Simulation summary

According to PBE, L12 In$_3$Y (at the lattice parameters of YSn$_3$) has a calculated band gap of 0.00 eV. Experiment gives unstrained In3Y (Pm-3m) a band gap of 0 eV (a metal, no gap).
At the HSE06 level, IrSbTe [P213] shows a calculated least direct gap of 1.60 eV.
According to r2SCAN+rVV10, CrMnO$_4$ [C2/m, #12] has a largest atomic moment of 2.59 μB, a magnetisation of 0.94 T, a size of the spin polarisation at Fermi level of 100 % and a lead of parallel spins over the best other order of 6 meV per magnetic atom. In the lab, Mn0.5Cr0.5O2 (alloy, orthorhombically distorted rutile, CaCl2 type, Pnnm) shows a saturation moment per atom of 0.107 μB.
At the r2SCAN+U level, KMn3O6 [Cmcm] shows a density of 3.52 g/cm³ and an energy above competing phases of 1 meV/atom.
At the r2SCAN level, Pb$_5$S$_6$Tl [C2/m, #12] shows a density of 7.51 g/cm³, an energy above competing phases of 22 meV/atom, a cohesive energy of 3.41 eV/atom and a states at Fermi level of 0.30 per eV per atom.
At the LDA level, beta-AlLi (+2% strain applied along the [110] axis) shows a calculated band gap of 0.00 eV. In the lab, unstrained AlLi (NaTl type, Fd-3m) shows a band gap of 0 eV (metallic, no gap).
At the optB88-vdW level, the ordered Zr$_{0.5}$Ti$_{0.5}$O$_2$ (1 0 0) surface [Pmn2$_1$, #31] (5.8 Å thin film) (remark: doubtful: it includes the strain energy of another functional's geometry) shows a surface energy of 0.45 J/m2.
At the r2SCAN level, SrC4O4 [P4/m] shows an electronic permittivity by r2SCAN of 3.00.